NaTlS in P3m1 | HSE06 | theoretical smallest direct gap 2.258 eV | hole mass (harmonic mean over directions) 0.735 m_e
Na2CuAs in Cmcm, uniaxially strained by -2% along [001] | r²SCAN | theoretical smallest direct gap 1.040 eV
Zr2Sn2S7Se in P3m1 | GW (G0W0@r2SCAN) | theoretical smallest direct gap 2.176 eV
CdScAsS in R3m | HSE06 | theoretical smallest direct gap 2.569 eV
HfZr2S3Te3 in P1, two-dimensional structure, 2-layer | HSE06+D3(BJ) (remark: doubtful) | theoretical smallest direct gap 0.522 eV
MgBeSn2P2As2 in P1, ε_biax = +3% in the (001) plane | DD-r2SCANH | theoretical smallest direct gap 1.422 eV
CaPbTe2 in R-3m | evGW0@r2SCAN | theoretical smallest direct gap 2.309 eV
K4ZnSb2 in R-3m, under biaxial strain of +2% in the (10-10) plane, other dimensions fixed | HSE06 | theoretical smallest direct gap 1.375 eV | energy relative to the unstrained cell 3.597 meV/atom | mean in-plane stress, positive in tension 0.626 GPa
1T-titanium(IV) sulfide, uniaxially strained by -2% along [0001] | MVS | theoretical smallest direct gap 0.624 eV
SrRu2S6 in P-31m | HSE06 | theoretical smallest direct gap 1.343 eV | median energy of the optical transitions 3.609 eV
chalcopyrite magnesium silicon nitride in I-42d, uniaxially strained by +3% along [110] | HSE06 | theoretical smallest direct gap 4.975 eV; vs experiment: MgSiN2 (Pna21): smallest direct gap = 6.35 eV (film, optical transmittance)
NaCd2InS4 in Cm, on the lattice of AgCd2InS4 | HSE12 | theoretical smallest direct gap 2.713 eV | median energy of the optical transitions 7.479 eV
YSc2GaN4 in Pmmm | HSE06 | theoretical smallest direct gap 1.633 eV
Hg3ZrSe2Br6 in P2_1/c, (0 0 1) surface, 13.5 Å slab | HSE06 | theoretical smallest direct gap 2.535 eV
In2SbGaAlAs5 in Cm, uniaxially strained by +4.5% along [001] | B1WC | theoretical smallest direct gap 1.226 eV
CsHBrI in Pm | DD-RSH-CAM | theoretical smallest direct gap 6.639 eV
CH3Cl3Sn in Pnma, P = 6 GPa | HSE06+D3(BJ) | theoretical smallest direct gap 4.883 eV
ZnCdI4 in P222_1, fixed ZnCdAt4 cell | r2SCAN+D3(BJ)-ATM | theoretical smallest direct gap 3.166 eV
Pd2PtHg2O8 in C2/m | HSE12 | theoretical smallest direct gap 2.824 eV | median energy of the optical transitions 5.763 eV
CuAgC4N6 in Amm2, -1% biaxial strain in the (001) plane | r2SCAN0 | theoretical smallest direct gap 4.732 eV
CaWS4 in I4_1/a | HSE06 | theoretical smallest direct gap 1.742 eV | median energy of the optical transitions 4.819 eV
K2AlF5 in P4/mmm | HSE06 | theoretical smallest direct gap 8.559 eV
Mg2CdO3 in P-3m1 | DD-r2SCANH | theoretical smallest direct gap 5.083 eV
KTlCdSnS4 in I222 | TPSSh | theoretical smallest direct gap 3.398 eV
ScNbS4 in P2/c | HSE06 | theoretical smallest direct gap 1.304 eV
fergusonite yttrium tantalate in C2/c, uniaxially strained by +3% along [100] | MS1 | theoretical smallest direct gap 4.704 eV; vs experiment: unstrained YTaO4 (C2/c): band gap = 5.0 eV (transmittance)
CaTe in P63/mmc, +1.5% uniaxial strain along [1-100] | DD-r2SCANH | theoretical smallest direct gap 3.262 eV
CdZn2S3 in P3m1 | GLLB-SC | theoretical smallest direct gap 2.853 eV
Ca3Ga3Si2TaO14 in P321 | DSH+SOC | theoretical smallest direct gap 7.833 eV
KLiZrF6 in P312 | LDA | theoretical smallest direct gap 7.129 eV
Mo3S5Se in R3 | optB88-vdW | theoretical smallest direct gap 0.554 eV
Rb2N3I in P4/mbm | HISS | theoretical smallest direct gap 5.659 eV